As measured, TlAlF4 (tI24, I4/mcm, 24 atoms per cell, 473 K) is found to have a volume of the conventional unit cell of 338.6 Å³.
EuNi2As2 (tetragonal ThCr2Si2 type, I4/mmm, Z = 2, single crystal, 2 K, single-crystal neutron diffraction) was studied experimentally, and its volume of the conventional unit cell equals 169 Å³.
As measured, YF3 (orthorhombic beta-YF3 type, Pnma, 16 atoms per cell, 293 K, Pnma setting, X-ray diffraction) is found to have a volume of the conventional unit cell of 191.8 Å³.
As measured, K2Be2Zn2Si3O11 (Imma, Z = 4, diffraction) is found to have a volume of the conventional unit cell of 974.1 Å³.
As measured, BaMnSnSe4 (Fdd2, 224 atoms per cell, 298 K, diffraction) is found to have a volume of the conventional unit cell of 6816 Å³.
As measured, Ta2Be (CuAl2 type, I4/mcm, Z = 4) is found to have a volume of the conventional unit cell of 175.9 Å³.
As measured, KEuP4O12 (P21/c, 72 atoms per cell, 296 K, diffraction) is found to have a volume of the conventional unit cell of 968.7 Å³.
As measured, Ho2O3 (cubic, Ia-3, Z = 16) is found to have a volume of the conventional unit cell of 1191 Å³.
CsPrC2O6 (P-1, 40 atoms per cell, diffraction) was studied experimentally, and its volume of the conventional unit cell equals 597.9 Å³.
TmN (Fm-3m, 8 atoms per cell) was studied experimentally, and its volume of the conventional unit cell equals 110.6 Å³.
C10H7ClN4 (P-1, 44 atoms per cell, 293 K, diffraction) was studied experimentally, and its volume of the conventional unit cell equals 497.6 Å³.
CeB6 (CaB6 type, Pm-3m, 7 atoms per cell) was studied experimentally, and its volume of the conventional unit cell equals 70.91 Å³.
Dy2Sn2O7 (pyrochlore, Fd-3m, Z = 8) was studied experimentally, and its volume of the conventional unit cell equals 1121 Å³.